Calculated properties

Ca$_{3}$Cu$_{2}$Ga$_{4}$ (space group C2/m)
functional: DFT-r2SCAN
Ca-3d N(E$_{F}$) per eV per Ca atom: 0.34
Cu-3d N(E$_{F}$) per eV per Cu atom: 0.11
Ga-4s N(E$_{F}$) per eV per Ga atom: 0.026
Ga-4p N(E$_{F}$) per eV per Ga atom: 0.53

A15 vanadium-gallium (space group Pm$\bar{3}$n)
functional: DFT-r2SCAN
near-Fermi-level density of states (DOS, window half-width ≈ 0.2 eV): 1.712 states/eV per atom

ScNi$_{4}$Pb (space group Cmmm)
functional: DFT-PBEsol
near-Fermi-level density of states (DOS, window half-width ≈ 0.2 eV): 0.903 states/eV per atom
G$_{H}$: 57.27 GPa
VRH-averaged elastic modulus E: 152.0 GPa
Hill-averaged Poisson ratio: 0.327
longitudinal sound velocity v$_{l}$ (polycrystalline): 4.911 km s⁻¹
transverse wave speed c$_{T}$ in a polycrystalline solid: 2.489 km s⁻¹

Cu2MgSiS4 (space group I-42m), S vacancy
functional: r²SCAN with HSE06 band edges
emission linewidth at 300 K for electron capture by the +2 charge state: 0.37 eV

Rb$_{2}$RhF$_{5}$ (space group P4/mmm)
functional: DFT-HSE06
calculated bandgap energy: 2.7 eV

Sc$_{4}$RuAg (space group P4/mmm), ruthenium-99 Mössbauer spectra
functional: DFT-r2SCAN
isomer shift at Ru nuclei with respect to a metallic Ru absorber: -0.04 mm/s
Mössbauer quadrupole coupling of ruthenium: 0.44 mm/s
zz component of the Ru electric-field-gradient tensor in its principal axis system: 5.69 ×10²¹ V/m²
electric field gradient asymmetry η at the ruthenium nucleus: 0.00

CaNiGeSi$_{2}$ (space group I4mm)
functional: HSE03
near-Fermi-level density of states (DOS, window half-width ≈ 0.2 eV): 0.249 states/eV per atom

F-43m YNiSb(100) on P4/nmm LaSF(001)
functional: r²SCAN+rVV10
separation work: 1.22 J/m2
shortest interatomic distance across the interface: 2.33 Å
interfacial dipole: -0.65 eV

barium hexaboride (space group Pm$\bar{3}$m)
functional: RPBE
mean atomic volume: 11 Å³ per atom
experiment: volume = 11.11 Å³/atom (diffraction)

NaGe$_{2}$N$_{3}$ (space group Cmc2$_{1}$)
functional: DFT-r2SCAN
zz component of the Na electric-field-gradient tensor in its principal axis system: -0.68 ×10²¹ V/m²
electric field gradient asymmetry η at the sodium nucleus: 0.95
magnitude of the Na quadrupole coupling constant: 1.72 MHz
highest ν$_{NQR}$(Na): 0.982 MHz
zz component of the Ge electric-field-gradient tensor in its principal axis system: -7.58 ×10²¹ V/m²
electric field gradient asymmetry η at the germanium nucleus: 0.16

YAgSn (space group P6$_{3}$mc), biaxially strained by +3.6% in the (0001) plane, cell otherwise fixed
functional: BLYP
near-Fermi-level density of states (DOS, window half-width ≈ 0.2 eV): 0.173 states/eV per atom

K2PdS2 (space group Immm)
functional: DFT-HSE06
calculated smallest direct band-gap energy E$_{g}$,dir: 2.86 eV
bandgap calculated with spin–orbit coupling (SOC): 2.26 eV

Hg$_{2}$CdSeS$_{2}$ (space group Cmc2$_{1}$)
functional: r²SCAN+rVV10
E above hull: 43 meV/atom
cohesive energy per atom: 2.33 eV atom⁻¹
density: 6.86 g/cm^3
formation enthalpy with spin-orbit coupling: -0.391 eV atom⁻¹

AuAg$_{2}$In (space group I$\bar{4}$m2)
functional: BEEF-vdW
frequency of the lowest Γ-point optical mode (negative values denote imaginary frequencies): 72.06 cm-1

HAsTeO$_{5}$ (space group P2$_{1}$/c)
functional: r²SCAN+rVV10
first-neighbor distance r(H–O): 0.99 Å
first-neighbor distance r(As–O): 1.67 Å
first-neighbor distance r(Te–O): 1.92 Å

Pt3Sn4 (space group R-3m)
functional: DFT-r2SCAN
elastic constant C$_{11}$: 173 GPa
elastic constant C$_{12}$: 114 GPa
elastic constant C$_{13}$: 81.6 GPa
elastic constant C$_{33}$: 227 GPa
elastic constant C$_{44}$: 38.9 GPa
elastic constant C$_{14}$: -2.2 GPa